compound	symmetry	system	functional	calculated band-gap energy [eV]	experiment
monoclinic Ac2N6Sr3U	C2/m, No. 12	-	DFT-HSE06	1.91	-
monoclinic CeK2S3	C2/m, No. 12	-	DFT-HSE06	2.43	-
WTe2	Pmn21	-	DFT-HSE06	0.00	WTe2 (6-layer polytype, Pmn21): band gap = 0.03 eV (film, doped, 2 layers, 10 K, ARPES)
monoclinic HfO2	P21/c	+1.12% shear strain between [001] and [010]	evGW@r²SCAN	6.43	unstrained HfO2 (monoclinic, P21/c): band gap = 5.7 eV